{"formula": "B2 nickel monoaluminide(221) slab", "sg": "Pm-3m, cubic", "case": "nonmagnetic calculation", "xc": "DFT (r2SCAN)", "vacuum work function [eV]": 4.61, "lab value": "NiAl (CsCl structure (B2), Pm-3m): work function 4.81 eV ((110) face, photoemission low-energy cutoff)"}
{"formula": "Ge(N2H6)F6·H2O", "sg": "Pnma, orthorhombic", "xc": "r2SCAN+rVV10", "energy above the hull (EAH) [meV per atom]": 65, "energy of cohesion [eV/atom]": 3.73, "mass per unit volume [g/cc]": 2.75}
{"formula": "NiGeO2", "sg": "P1, triclinic", "xc": "PET-OMat-S (machine-learned potential)", "remark": "without LO-TO splitting", "highest optical phonon frequency at Γ [cm⁻¹]": 670}
{"formula": "Fr2NaEuF6", "sg": "Fm-3m, cubic", "xc": "DFT (r2SCAN)", "saturation magnetic polarisation Js [T]": 0.36}
{"formula": "ZnGa2SnN4", "sg": "I-42m, tetragonal", "case": "neutral N vacancy (V_N), N-rich regime", "xc": "DFT (r2SCAN)", "formation energy [eV]": 1.92}
{"formula": "TaCr4Al", "sg": "F-43m, cubic", "xc": "DFT (r2SCAN)", "computed Eg (with SOC) [eV]": 0.00}
{"formula": "La3NiIr", "sg": "C2/m, monoclinic", "xc": "DFT (r2SCAN)", "ΔEf [eV/atom]": -0.47}
{"formula": "BaPbTeSe", "sg": "P4/mmm, tetragonal", "xc": "r2SCAN shifted to the HSE06 gap+SOC", "computed absorption onset energy minus bandgap [eV]": 0.14, "direct absorption onset at α = 10 μm⁻¹ [eV]": 1.30, "absorption coefficient at 589 nm from direct transitions [per μm]": 56, "ideal PCE at 0.5 μm absorber thickness (direct transitions only) [%]": 11.7}
{"formula": "Zr4Ru7As6", "sg": "Im-3m, cubic", "xc": "DFT (r2SCAN)", "elastic modulus c11 [GPa]": 324, "elastic modulus c12 [GPa]": 145, "elastic modulus c44 [GPa]": 98.2}
{"formula": "AgScP2O7", "sg": "C2", "xc": "DFT (r2SCAN)", "zz component of the P electric-field-gradient tensor in its principal axis system [×10²¹ V/m²]": 5.44, "asymmetry parameter η of the P EFG tensor": 0.31}
{"formula": "Fe2RhPd3", "sg": "Cmmm, orthorhombic", "xc": "DFT (r2SCAN)", "product of resistivity and electron mean free path along the least favourable axis [×10⁻¹⁶ Ω m²]": 14.6, "degree of spin polarization of the current [%]": 64}
{"formula": "Nb2CAs MAX phase", "sg": "P63/mmc", "xc": "DFT (r2SCAN)", "resistivity temperature coefficient α at 300 K [% per K]": 0.41, "resistivity ρ at T = 77 K [μΩ-cm]": 1.8, "8 nm wire resistivity at 300 K along the best of three axes [μΩ-cm]": 26, "current-weighted carrier mean free path ℓ (300 K) [nm]": 7.3, "Drude momentum relaxation time at 300 K [fs]": 10, "electronic heat conductivity λe at 300 K by the Wiedemann–Franz–Lorenz law [W m-1 K-1]": 41}